BeZnTe2 (space group P3m1, no. 156), neutral Te_i center, 36-atom cell; DSH; computed widest gap near the Fermi level 2.452 eV; computed gap between filled and empty levels 2.452 eV
Sr2MgCl6 (space group P21/c, no. 14); r²SCAN+rVV10; electrons per atom (filled shells, Cl 3p) 5.8; band centre from the valence band top (filled shells, Cl 3p) -1.30 eV
WO3 (space group Pbcm), (001) surface, ending in half a plane of O over WO2, from the bulk band edges; r2SCAN meta-GGA; surface electron affinity 5.98 eV; vs lab value: WO3 (P21/c): surface electron affinity = 6.4 eV
In2Al2P3As (space group R3m, no. 160); GGA-PBEsol (remark: without LO-TO splitting); highest zone-center phonon frequency 435 cm-1
Ca3Ag2Ge (space group P-3m1, no. 164); r2SCAN meta-GGA; resistivity times mean free path along worst axis 30.1 ×10⁻¹⁶ Ω m²
Bi6SeO12 (space group R-3); r2SCAN meta-GGA; electron Frohlich coupling 3.09; electron polaron binding 170 meV; hole Frohlich coupling 2.93; hole polaron binding 162 meV; mean longitudinal polar phonon 53 meV
Al5C3N (space group P63/mmc); r2SCAN meta-GGA; hole mass (in the ab plane) 1.4 m_e; hole mass (along c) 5.1 m_e
ordered In0.5Al0.5N (space group I-42d, no. 122), -1% uniaxial strain along [001]; vdW-DF-cx; energy relative to the unstrained cell 0.433 meV/atom; uniaxial stress, positive in tension -1.039 GPa
NaPrO2 (space group I41/amd, no. 141), Zr_Pr center; r²SCAN with HSE06 band edges (remark: further charges may be stable); zero phonon line (hole capture at charge 0) 4.32 eV; relaxation energy (hole capture at charge 0) 1.07 eV; mean phonon energy (hole capture at charge 0) 59 meV; lower bound on the Huang Rhys factor (hole capture at charge 0) 17.9; classical barrier to nonradiative capture (hole capture at charge 0) 2.48 eV; emission peak if radiative (hole capture at charge 0) 3.25 eV
ZrNiGa2 (space group Cmcm, no. 63); r2SCAN meta-GGA; colour CIELAB (L*) 76; colour CIELAB (a*) -1; colour CIELAB (b*) 3; colour CIELAB (C*) 3
P63/mmc Ti3Al(10-10)/F-43m CdSe(110) junction; r²SCAN+rVV10; shortest distance across 2.43 Å; interface dipole -0.364 eV
Sr2Cu5Ge3 (space group Ibam, no. 72); r2SCAN meta-GGA; nearest neighbours (Cu–Ge) 2.45 Å; nearest neighbours (Sr–Cu) 3.14 Å
VW2Cr (space group P4/mmm, no. 123); r2SCAN meta-GGA; reflectance (450 nm) 56 %; reflectance (550 nm) 56 %; reflectance (633 nm) 55 %; reflectance (650 nm) 55 %
S-As glass (38 at.% As, balance S); r²SCAN with HSE06's shift (remark: a learned potential made the glass); refractive index at 1550 nm 2.426
HfTi2Ru (space group Immm, no. 71); r2SCAN meta-GGA; computed band gap with spin-orbit coupling 0.00 eV
Ba2CuMn(P2O7)2 (space group P1, no. 1); r²SCAN+U; gap slope with pressure -7.1 meV/GPa; computed gap slope with log volume 0.38 eV; computed least direct gap slope with log volume 0.37 eV; log moment slope with log volume 0.04; hydrostatic bulk modulus 53.0 GPa
Sm2(SeO3)3 (space group P-1, no. 2); r2SCAN meta-GGA; mean Bader basin volume (Sm) 14.9 Å³; mean Bader basin volume (Se) 16.4 Å³; mean Bader basin volume (O) 14.8 Å³
Rb5PdPoO2 (space group P4/mmm, no. 123); r²SCAN+rVV10; computed least direct gap 0.31 eV; computed band gap with spin-orbit coupling 0.26 eV
hexagonal PdTe; r2SCAN meta-GGA; volume 21.7 Å³/atom; vs lab value: volume = 21.17 Å³/atom (diffraction)
MnPt4Co2Ni2 (space group Immm, no. 71); r2SCAN meta-GGA; density of states within about 0.4 eV of the Fermi level 0.825 states/eV per atom; spin polarisation near the Fermi level -39.70 %; largest spin moment on one atom 3.819 μB; energy of mixing from MnPt4Ni4 and MnPt4Co4 in the I4/mmm structure -4.213 meV/atom
S8O (space group Pca21), (310) surface; r²SCAN+rVV10; surface energy 0.17 J/m2
W5TaNi2 (space group P-4m2); PET-OMat-S (machine-learned potential); elastic constant C44 71.98 GPa; Poisson's ratio (Hill average) 0.317; longitudinal speed of sound in a polycrystal 4.956 km/s; transverse speed of sound in a polycrystal 2.566 km/s; elastic Debye temperature 345.6 K
α-Bi2O3 (space group P21/c); r2SCAN meta-GGA; volume 16.7 Å³/atom; vs lab value: volume = 16.47 Å³/atom (diffraction)
Sr3P6O6N8 (space group P-3, no. 147), O_i center, in equilibrium with the phases into which the crystal would decompose; r²SCAN with HSE06 band edges; formation energy with Fermi level in mid gap 1.90 eV